Calculated properties

Q: What does PET-MAD-S 1.6 (machine-learned potential) give for Al4Sb3As in R3m?
A: The E_f is -0.32 eV per atom.

Q: What does r²SCAN+D4 give for Nb2TeO7 in P21/c?
A: The E_f is -2.35 eV per atom.

Task: estimate the PBE result for Ru3VTa2 in P2/m.
Answer: E_f -0.28 eV per atom

Task: estimate the r²SCAN+rVV10 result for SnBaS2 in R-3m.
Answer: E_f -1.38 eV per atom

Task: estimate the r2SCAN result for Be14Cu3Zr2 in R3m.
Answer: E_f -0.24 eV per atom

As measured, Ti2N (P42/mnm) has a formation enthalpy of -397.4 kJ/mol (handbook value quoted as experimental).
Q: What does r2SCAN give for delta′-Ti2N in I41/amd?
A: The E_f is -1.44 eV per atom.

Task: estimate the r2SCAN result for NaP in P212121.
Answer: E_f -0.51 eV per atom

Q: What does r²SCAN+U give for Sr4Fe2O9C in Fmm2?
A: The E_f is -2.54 eV per atom.

Q: What does r²SCAN+rVV10 give for RuMg2Y2 in I4/mmm?
A: The E_f is -0.23 eV per atom.

Q: What does r2SCAN give for LuRb3Ge3O9 in Pnma?
A: The E_f is -2.20 eV per atom.

Q: What does r2SCAN give for BiPbO4 in P4/mmm?
A: The E_f is -0.88 eV per atom.

Q: What does HSE06+D3 give for FeF3·2H2O in C2/m?
A: The E_f is -1.72 eV per atom.

Q: What does PBEsol give for AlInNSb in R3m?
A: The E_f is 0.01 eV per atom.

Q: What does r²SCAN+rVV10 give for IrBiSe2S in Pnma?
A: The E_f is -0.42 eV per atom.

Q: What does r²SCAN+rVV10 give for ZnBePoTe in Pmn21?
A: The E_f is -0.33 eV per atom.

Measurements on CsHF2 (I4/mcm) find a formation enthalpy of -904.2 kJ/mol (298 K).
Task: estimate the LDA result for α-CsHF2 in I4/mcm (remark: doubtful: it includes the strain energy of another functional's geometry).
Answer: E_f -2.48 eV per atom